| Formula | Symmetry | Case | Functional | Remark | Result | measured |
|---|---|---|---|---|---|---|
| manganese iron boride (MnFeB$_2$) | Amm2, #38 | - | hybrid DFT (HSE06) | - | net spin moment 1.27 Bohr magnetons per atom | MnFeB2 (alloy, Pnma): saturation moment per atom = 0.6816 μB (magnetometry) |
| Zn$_2$Si$_2$SbAs$_3$ | C2, #5 | - | strained cells' stresses (r2SCAN) | - | input longitudinal modulus for the AMSET calculation 130 GPa | - |
| Ca2Al2Se5 | P-3m1 | +1% biaxial strain in the (0001) plane | HISS | - | calculated smallest valence-to-conduction band gap at the same k-point 2.095 eV | - |
| EuGa$_4$ intermetallic | I4/mmm, #139 | - | DFT (r2SCAN) | - | mean Eu Bader volume 20.8 Å3; mean Ga Bader volume 20.0 Å3 | - |
| magnesium gallium selenide (MgGa$_2$Se$_4$) | I$\bar{4}$, #82 | - | DFT (r2SCAN) | - | frequency of the lowest Γ-point optical mode (negative values denote imaginary frequencies) 81.00 cm⁻¹; isotropic average of the lattice thermal conductivity tensor at 300 K 6.967 W m⁻¹ K⁻¹; κ$_L$ perpendicular to c at 300 K 5.984 W m⁻¹ K⁻¹; c-axis phonon thermal conductivity κ$_{ph}$ at T = 300 K 8.932 W m⁻¹ K⁻¹; mean κ$_{lat}$ of the monoisotopic crystal at T = 300 K 7.173 W m⁻¹ K⁻¹ | - |
| ruthenium boride (Ru$_2$B$_3$) | P6$_3$/mmc, #194 | (20$\bar{2}$5) face | DFT (r2SCAN) | - | surface formation energy 2.92 J/m^2 | - |
| C(110) [Fd$\bar{3}$m]/Lu$_2$O$_3$(110) [Ia$\bar{3}$] heterojunction | - | - | r2SCAN+rVV10 with HSE06 band edges | - | VBO (C − Lu$_2$O$_3$) 1.34 eV; CBO (C − Lu$_2$O$_3$) 0.928 eV | - |
| vertical PtTeS/MoTe$_2$ heterostructure of monolayers | - | - | HSE06 with r2SCAN's spin-orbit shift | unreliable, as it has next to no gap | calculated band gap E$_g$ of MoTe$_2$ 1.367 eV; calculated band gap E$_g$ of PtTeS 1.230 eV | - |
| HfSn2F8 | C2/m | - | r2SCAN+rVV10 | without LO-TO splitting | highest-frequency Γ mode without LO–TO splitting 600 cm⁻¹ | - |
| francium scandium selenide (FrScSe$_2$) | R$\bar{3}$m, #166 | - | DFT (r2SCAN) | - | CBM effective mass 0.55 mₑ | - |
| NaInNpBr6 | P-31c | - | r2SCAN+rVV10 | - | distance to the convex hull 107 meV/atom; cohesive energy E$_c$ 3.42 eV per atom; density ρ 4.52 g/cc; ΔH$_f$ (incl. SOC) -1.460 eV per atom | - |
| half-Heusler PtDySb (100) | - | outermost layer DySb, subsurface Pt, from the bulk band edges | hybrid DFT (HSE06) | 4f levels left out | surface ionization potential (IP) 3.42 eV | - |